DFT results

Compound  Space group  Case  experimental value  Method  Remark  Highest zone-center phonon frequency [cm⁻¹]
KScO2  R-3m  -  -  PET-OMAD-S (machine-learned potential)  without LO-TO splitting  514
rhombohedral C2MoTa  R3m  -  -  PET-MAD-S 1.6 (machine-learned potential)  without LO-TO splitting  614
monoclinic Be2F5Li  C2  -  -  r2SCAN+rVV10  without LO-TO splitting  1003
monoclinic AgAlPt2W12  P2/m  -  -  EAM (force field)  without LO-TO splitting  288
Pd2TiTe2  I-42d  -  -  r2SCAN+rVV10  without LO-TO splitting  247
monoclinic BiBrCaO2  P2_1/m  -  -  hybrid DFT (HSE06)  without LO-TO splitting  581
white tin (elemental tin)  -  (001) biaxial strain, ε∥ = +4.5%, ε⊥ = 0  unstrained Sn (β-Sn, I41/amd): highest zone-centre phonon 132.5 cm⁻¹ (Γ5 mode, neutron scattering)  DFT (PBE)  without LO-TO splitting  85
defect chalcopyrite cadmium indium selenide  I-4  -  -  DFT (PBEsol)  without LO-TO splitting  214
cubic BSc3Tl  Pm-3m  -  -  PET-OMAD-S (machine-learned potential)  without LO-TO splitting  439
rhombohedral magnesium germanium nitride  R-3m  -  -  DFT (PBE)  without LO-TO splitting  653
cubic AgMgSn  F-43m  -  -  PET-OMAD-S (machine-learned potential)  without LO-TO splitting  196
tetragonal Li2MgO4Ti  I-4m2  -  -  DFT (r2SCAN)  without LO-TO splitting  574
trigonal lithium calcium hexafluoroaluminate  P-31c  -  -  r2SCAN+rVV10  without LO-TO splitting  716
orthorhombic DyNaO6Ti2  Pmn2_1  -  -  DFT (r2SCAN)  without LO-TO splitting  807
rock-salt lithium chloride  -  5 GPa  LiCl (Fm-3m): highest zone-centre phonon 201 cm⁻¹ (film, far-infrared transmission)  PET-OMAD-S (machine-learned potential)  without LO-TO splitting  273
Sc3Ga3Al2O12  Ia-3d  -  -  DFT (r2SCAN)  without LO-TO splitting  824
orthorhombic CeO7P2  Pca2_1  -  -  DFT (r2SCAN)  without LO-TO splitting  1207
RbCdF3  Pm-3m  -  -  r2SCAN+rVV10  without LO-TO splitting  438
cubic AgMo3  Pm-3m  -  -  DFT (r2SCAN)  without LO-TO splitting  237
tetragonal CdF2I2K2  I4/mmm  -  -  r2SCAN+rVV10  without LO-TO splitting  292
cubic LuPd3  Pm-3m  -  -  PET-OMAD-S (machine-learned potential)  without LO-TO splitting  169
cubic AuCa2N  Fm-3m  -  -  LAK  without LO-TO splitting  232
cubic AlMg  Fd-3m  at the lattice parameters of LiAl  -  DFT (PBEsol)  without LO-TO splitting  348
hexagonal AgCu2Sn  P-6m2  -  -  DFT (PBEsol)  without LO-TO splitting  272
B20 AlPt  -  5 GPa  -  PET-OMAD-S (machine-learned potential)  without LO-TO splitting  353
β-carborundum  -  -  highest zone-centre phonon 797.5 cm⁻¹ (3C (zinc blende), 292 K, FTIR reflectance)  DFT (PBEsol)  without LO-TO splitting  786
tetragonal FeTi2  I4/mcm  -  -  DFT (PBEsol)  without LO-TO splitting  328
tetragonal ordered AlAs0.5Sb0.5  P-4m2  -2% (001) biaxial strain  -  DFT (PBEsol)  without LO-TO splitting  368
monoclinic AsO4Sb  P2_1/m  -  -  DFT (r2SCAN)  without LO-TO splitting  896
B3 aluminium arsenide  -  +3% strain applied along the [001] axis  unstrained AlAs (zinc blende, F-43m): highest zone-centre phonon 363 cm⁻¹ (Raman)  DFT-LDA  without LO-TO splitting  360
trigonal Al3NP2  P3m1  -  -  PET-OMAD-S (machine-learned potential)  without LO-TO splitting  662
tetragonal Al4CuIr  I422  -  -  DFT (PBEsol)  without LO-TO splitting  347